Simulation summary

Q: What does MACE-MPA-0 (machine-learned potential) give for CuSr2Ge (#160)?
A: The bulk modulus is 24 GPa.

Task: estimate the r2SCAN result for a (100)-oriented BiNiZr surface (#216) (half a layer of Ni termination above ZrBi).
Answer: WF 3.95 eV

Q: What does r²SCAN with HSE06 band edges give for O-site F in 3R-ScAgO2?
A: The no. of unpaired e⁻ (charge +1) is 0.00, the no. of unpaired e⁻ (charge 0) is 1 and the no. of unpaired e⁻ (charge -1) is 0.00.

Task: estimate the r2SCAN result for NbNi3 (Pmmn).
Answer: relative change in cell parameter a (%) for a relative volume change of 1% 0.34, relative change in lattice constant b (%) for a volume expansion of 1% 0.34 and relative change in cell parameter c (%) for a relative volume change of 1% 0.33

Q: What does r²SCAN+U shifted to the HSE06 gap give for MoTaSr2O6 (#14)?
A: The zero-frequency electronic refractive index is 2.25, the electronic contribution to the dielectric constant is 5.07, the n(589 nm) is 2.40, the long-wavelength birefringence is 0.022, the birefringence value (Δn) at λ = 589 nm is 0.045 and the lowest photon energy with direct absorption coefficient α_dir ≥ 1 μm⁻¹ is 2.94 eV.

Task: estimate the an estimate of Ce³⁺'s light (PBEsol ΔSCF and a learned potential's force constants) result for GdLu2Al5O12 (I-42d).
Answer: estimated Ce³⁺ Stokes shift 0.17 eV and estimated spectral width of each of the two luminescence bands of trivalent cerium at 300 K 178 meV

Task: estimate the HSE06 + SOC result for holes in ZnAlAsSe (R3m).
Answer: largest ratio of power factor to scattering time at 300 K with a thermopower of at least 100 μV/K in magnitude 6.4 ×10¹⁰ W/(m K² s) and largest ratio of power factor to scattering time at 600 K with a thermopower of at least 100 μV/K in magnitude 25 ×10¹⁰ W/(m K² s)

Q: What does r²SCAN+rVV10 give for Tl3InBr6 (P42/m)?
A: The energy above hull (E_hull) is 0.0 meV atom⁻¹, the E_coh is 2.86 eV atom⁻¹, the volumetric mass density is 6.42 g/cm3 and the ΔHf (incl. SOC) is -0.940 eV atom⁻¹.